Formula; Space group; Case; Method; Remark; Result; experimental value
Mg2CdS3; Fdd2, no. 43; S antisite on the Cd site (S(Cd)); HSE06; -; "ε(-/2-) − Ev 2.41 eV; Ec − ε(-/2-) 1.17 eV"; -
Ca3Pd2Ga3Ge; P31m, no. 157; neutral Ga monovacancy (V(Ga)), 27 atoms/cell; r2SCAN; -; average DOS within approximately ±0.4 eV of the Fermi level 0.375 states/eV per atom; -
K3Na3VBr8; R-3m, no. 166; -; r2SCAN+U+rVV10; -; on-site magnetic moment m_V 2.63 μ_B; -
BaSrCa2Li; P4/mmm; -; r2SCAN+SOC; -; V/N 48 Å³ per atom; -
La3InO6; Cmc21, no. 36; -; HSE06; -; theoretical E_gap 4.3 eV; -
CaLaCuAu; F-43m, no. 216; -; r2SCAN; -; "plasma frequency 4.65 eV; root-mean-square Fermi velocity 5.38 ×10⁵ m/s; figure of merit ρ0λ 12.8 ×10⁻¹⁶ Ω m²"; -
Mn6NiBi2; P-62m, no. 189; biaxial ε∥ = -3%, (10-10) plane; HSE06; doubtful; spin polarisation near the Fermi level 13.52 %; -
Sc6ZrTi; Pmm2, no. 25; -; rSCAN; -; theoretical E_gap 0.0 eV; -
KCu4S3; P4/mmm, no. 123; -; r2SCAN; -; formation energy -0.5 eV/atom; -
KSc5S8; C2/m, no. 12; -; r2SCAN; -; "ΔE_hull 13 meV per atom; atomization energy per atom 5.34 eV/atom; mass density 2.73 g/cm^3"; -
amorphous Si76Ca24 oxynitride with 18% N; -; -; r2SCAN with HSE06's shift; a learned potential made the glass; "theoretical Tauc-plot optical bandgap 5.86 eV; RI at 633 nm 1.645"; -
Be4Si2O7(OH)2; Cmc21, no. 36; -; HSE06+D3; -; "lattice parameter a 8.631 Å; lattice constant b 15.039 Å; c-axis lattice parameter 4.529 Å"; a = 8.713, b = 15.268, c = 4.568 Å (diffraction, on the paper's own axes)